Computed values

We ran r2SCAN on ZnY4Si3 [Pmm2] and found that its hull distance is 5 meV per atom, its cohesive energy is 4.78 eV/atom, its Fermi-level density of states is 0.48 per eV per atom, its unrenormalized Sommerfeld coefficient γ0 is 9.04 mJ/(mol K²) and its volumetric mass density is 4.70 g/cc.
When Ce4ReBr5 [C2/m] is calculated with r2SCAN+U, the hull distance is 0.0 meV per atom, the Fermi-level density of states is 0.34 per eV per atom, the unrenormalized Sommerfeld coefficient γ0 is 8.1 mJ/(mol K²), the volumetric mass density is 5.48 g/cc and the density of states at the Fermi level with spin-orbit coupling is 0.39 per eV per atom.
When Mn3YBa4O12 [R-3m] is calculated with r2SCAN, the hull distance is 21 meV per atom, the cohesive energy is 5.56 eV/atom, the Fermi-level density of states is 0.30 per eV per atom, the unrenormalized Sommerfeld coefficient γ0 is 14.0 mJ/(mol K²) and the volumetric mass density is 6.00 g/cc.
When GeAs [R3m] is calculated with r2SCAN+rVV10, the hull distance is 20 meV per atom, the cohesive energy is 3.60 eV/atom, the Fermi-level density of states is 0.02 per eV per atom, the unrenormalized Sommerfeld coefficient γ0 is 0.10 mJ/(mol K²) and the volumetric mass density is 5.08 g/cc. As measured, GeAs (tetragonal high-pressure phase (distorted NaCl), quenched, I4mm) has a density of 6.1 g/cm³ (X-ray density).
We ran r2SCAN on AlPdBaSi2 [I-4m2] and found that its hull distance is 99 meV per atom, its cohesive energy is 4.36 eV/atom, its Fermi-level density of states is 0.27 per eV per atom, its unrenormalized Sommerfeld coefficient γ0 is 3.25 mJ/(mol K²) and its volumetric mass density is 5.39 g/cc.
When La4BaS6 [Cmcm] is calculated with r2SCAN+rVV10, the hull distance is 41 meV per atom, the cohesive energy is 5.88 eV/atom, the Fermi-level density of states is 0.33 per eV per atom, the unrenormalized Sommerfeld coefficient γ0 is 8.5 mJ/(mol K²) and the volumetric mass density is 4.84 g/cc.
When Ti6IrPd [Pm-3] is calculated with r2SCAN, the hull distance is 1 meV per atom, the cohesive energy is 5.39 eV/atom, the Fermi-level density of states is 0.75 per eV per atom, the unrenormalized Sommerfeld coefficient γ0 is 14.08 mJ/(mol K²), the volumetric mass density is 7.65 g/cc and the ΔEf with SOC is -0.481 eV/atom.
When Y2BC [C2/m] is calculated with r2SCAN+rVV10, the hull distance is 9 meV per atom, the cohesive energy is 6.21 eV/atom, the Fermi-level density of states is 0.40 per eV per atom, the unrenormalized Sommerfeld coefficient γ0 is 3.80 mJ/(mol K²) and the volumetric mass density is 4.40 g/cc.
When Rh5Ho8C12 [C2/m] is calculated with r2SCAN, the hull distance is 11 meV per atom, the Fermi-level density of states is 0.19 per eV per atom, the unrenormalized Sommerfeld coefficient γ0 is 11.2 mJ/(mol K²) and the volumetric mass density is 9.21 g/cc.
We ran r2SCAN on Sc3AgGa [Cmcm] and found that its hull distance is 48 meV per atom, its cohesive energy is 3.94 eV/atom, its Fermi-level density of states is 0.64 per eV per atom, its unrenormalized Sommerfeld coefficient γ0 is 7.60 mJ/(mol K²) and its volumetric mass density is 5.04 g/cc.
When PrPtSn [P-62m] is calculated with r2SCAN (remark: 4f levels left out), the hull distance is 0.0 meV per atom, the Fermi-level density of states is 0.29 per eV per atom, the unrenormalized Sommerfeld coefficient γ0 is 2.04 mJ/(mol K²), the volumetric mass density is 10.77 g/cc and the ΔEf with SOC is -1.102 eV/atom.
When Pt5Rh6Fe [Immm] is calculated with r2SCAN, the hull distance is 30 meV per atom, the cohesive energy is 5.56 eV/atom, the Fermi-level density of states is 1.24 per eV per atom, the unrenormalized Sommerfeld coefficient γ0 is 34.9 mJ/(mol K²), the volumetric mass density is 15.96 g/cc and the ΔEf with SOC is -0.088 eV/atom.
When AlGa6Zn8 [R-3] is calculated with r2SCAN, the hull distance is 130 meV per atom, the cohesive energy is 2.03 eV/atom, the Fermi-level density of states is 0.29 per eV per atom, the unrenormalized Sommerfeld coefficient γ0 is 10.3 mJ/(mol K²) and the volumetric mass density is 6.37 g/cc.
We ran r2SCAN on In4Ag2Ca [Pnma] and found that its hull distance is 11 meV per atom, its cohesive energy is 2.77 eV/atom, its Fermi-level density of states is 0.31 per eV per atom, its unrenormalized Sommerfeld coefficient γ0 is 5.11 mJ/(mol K²) and its volumetric mass density is 7.20 g/cc.
We ran r2SCAN+rVV10 on Ag3AsSe4 [P-43m] and found that its hull distance is 92 meV per atom, its cohesive energy is 2.95 eV/atom, its Fermi-level density of states is 0.32 per eV per atom, its unrenormalized Sommerfeld coefficient γ0 is 6.00 mJ/(mol K²) and its volumetric mass density is 5.77 g/cc.
When Au5Sc4Sr [P4/mmm] is calculated with r2SCAN, the hull distance is 29 meV per atom, the cohesive energy is 4.33 eV/atom, the Fermi-level density of states is 0.59 per eV per atom, the unrenormalized Sommerfeld coefficient γ0 is 13.9 mJ/(mol K²), the volumetric mass density is 10.03 g/cc and the ΔEf with SOC is -0.855 eV/atom.
We ran r2SCAN on In2MgSr2 [C2/m] and found that its hull distance is 28 meV per atom, its cohesive energy is 2.47 eV/atom, its Fermi-level density of states is 0.81 per eV per atom, its unrenormalized Sommerfeld coefficient γ0 is 9.60 mJ/(mol K²) and its volumetric mass density is 4.32 g/cc.
When Nb2BaAs2 [I4/mmm] is calculated with r2SCAN, the hull distance is 21 meV per atom, the cohesive energy is 5.03 eV/atom, the Fermi-level density of states is 0.44 per eV per atom, the unrenormalized Sommerfeld coefficient γ0 is 5.15 mJ/(mol K²) and the volumetric mass density is 6.64 g/cc.
When TlMnNbTe3 [P21/m] is calculated with r2SCAN+rVV10, the hull distance is 43 meV per atom, the cohesive energy is 3.82 eV/atom, the Fermi-level density of states is 0.21 per eV per atom, the unrenormalized Sommerfeld coefficient γ0 is 3.00 mJ/(mol K²), the volumetric mass density is 7.24 g/cc and the ΔEf with SOC is -0.443 eV/atom.
We ran r2SCAN on cubic ReO3 [Pm-3m] and found that its hull distance is 0.0 meV per atom, its cohesive energy is 5.78 eV/atom, its Fermi-level density of states is 0.21 per eV per atom, its unrenormalized Sommerfeld coefficient γ0 is 1.96 mJ/(mol K²), its volumetric mass density is 7.40 g/cc and its ΔEf with SOC is -1.752 eV/atom. Measurements on ReO3 (Pm-3m) find a Sommerfeld coefficient of 2.8 mJ/(mol K²) (below 4 K, by quasi-adiabatic calorimetry, on a single crystal), a density of 7.4 g/cm³ and a formation enthalpy of -593.27 kJ/mol, or -1.5372 eV/atom (298 K).
When Ir2NbTaSr [I-4m2] is calculated with r2SCAN, the hull distance is 0.0 meV per atom, the cohesive energy is 6.60 eV/atom, the Fermi-level density of states is 0.55 per eV per atom, the unrenormalized Sommerfeld coefficient γ0 is 6.45 mJ/(mol K²), the volumetric mass density is 11.64 g/cc and the ΔEf with SOC is -0.521 eV/atom.
We ran r2SCAN on Ba2CuZn6Al [R-3m] and found that its hull distance is 45 meV per atom, its cohesive energy is 2.26 eV/atom, its Fermi-level density of states is 0.49 per eV per atom, its unrenormalized Sommerfeld coefficient γ0 is 11.5 mJ/(mol K²) and its volumetric mass density is 5.79 g/cc.
When GaNi2Ca [R-3m] is calculated with r2SCAN, the hull distance is 1 meV per atom, the cohesive energy is 3.94 eV/atom, the Fermi-level density of states is 0.51 per eV per atom, the unrenormalized Sommerfeld coefficient γ0 is 4.84 mJ/(mol K²) and the volumetric mass density is 6.14 g/cc.
When CeIr3 [R-3m] is calculated with r2SCAN, the hull distance is 0.0 meV per atom, the cohesive energy is 6.99 eV/atom, the Fermi-level density of states is 0.76 per eV per atom, the unrenormalized Sommerfeld coefficient γ0 is 7.16 mJ/(mol K²), the volumetric mass density is 16.73 g/cc and the ΔEf with SOC is -0.664 eV/atom. As measured, it has a Sommerfeld coefficient of 21.68 mJ/(mol K²) (from the heat capacity, on a polycrystal).
We ran r2SCAN on AuAg2F [P4/mmm] and found that its hull distance is 2 meV per atom, its cohesive energy is 3.15 eV/atom, its Fermi-level density of states is 0.14 per eV per atom, its unrenormalized Sommerfeld coefficient γ0 is 1.36 mJ/(mol K²), its volumetric mass density is 11.74 g/cc and its ΔEf with SOC is -0.636 eV/atom.
We ran r2SCAN+rVV10 on CsBiN [C2/m] and found that its hull distance is 29 meV per atom, its cohesive energy is 3.05 eV/atom, its Fermi-level density of states is 0.34 per eV per atom, its unrenormalized Sommerfeld coefficient γ0 is 2.43 mJ/(mol K²), its volumetric mass density is 5.71 g/cc and its ΔEf with SOC is -0.366 eV/atom.
When InZn3Zr2 [Fmmm] is calculated with r2SCAN, the hull distance is 27 meV per atom, the cohesive energy is 3.39 eV/atom, the Fermi-level density of states is 0.45 per eV per atom, the unrenormalized Sommerfeld coefficient γ0 is 6.42 mJ/(mol K²) and the volumetric mass density is 7.47 g/cc.
We ran r2SCAN on YAu5Al2 [Immm] and found that its hull distance is 101 meV per atom, its cohesive energy is 4.07 eV/atom, its Fermi-level density of states is 0.32 per eV per atom, its unrenormalized Sommerfeld coefficient γ0 is 6.00 mJ/(mol K²), its volumetric mass density is 12.25 g/cc and its ΔEf with SOC is -0.536 eV/atom.
We ran r2SCAN+rVV10 on In3ErDy2Te6 [C2/m] (remark: 4f levels left out) and found that its hull distance is 21 meV per atom, its Fermi-level density of states is 0.016 per eV per atom, its unrenormalized Sommerfeld coefficient γ0 is 0.5 mJ/(mol K²), its volumetric mass density is 6.74 g/cc and its ΔEf with SOC is -1.114 eV/atom.
We ran r2SCAN on NiLa2C4 [Ibam] and found that its hull distance is 68 meV per atom, its cohesive energy is 6.41 eV/atom, its Fermi-level density of states is 0.26 per eV per atom, its unrenormalized Sommerfeld coefficient γ0 is 4.27 mJ/(mol K²) and its volumetric mass density is 5.98 g/cc.
We ran r2SCAN on In2CuPt9 [P4/mmm] and found that its hull distance is 23 meV per atom, its cohesive energy is 5.30 eV/atom, its Fermi-level density of states is 0.96 per eV per atom, its unrenormalized Sommerfeld coefficient γ0 is 27.0 mJ/(mol K²), its volumetric mass density is 18.17 g/cc and its ΔEf with SOC is -0.286 eV/atom.
We ran r2SCAN+rVV10 on NaAg2Br4 [Imma] and found that its hull distance is 27 meV per atom, its cohesive energy is 2.67 eV/atom, its Fermi-level density of states is 0.58 per eV per atom, its unrenormalized Sommerfeld coefficient γ0 is 9.59 mJ/(mol K²) and its volumetric mass density is 5.25 g/cc.